Computed values

Crystal  Symmetry  Theory  Remark  Resistivity from phonons at 300 K (in the basal plane) [μΩ cm]  Resistivity from phonons at 300 K (along c) [μΩ cm]  Electron-phonon coupling constant λ  Electrons' mean free path at 300 K [nm]  experiment
Nb1 P1  P-6m2  r²SCAN  doubtful  32.58  14.87  0.094  20.25  Nb1 P1 (non-centrosymmetric tetragonal, I41md): resistivity 33 μΩ cm (single crystal, 300 K, electrical transport)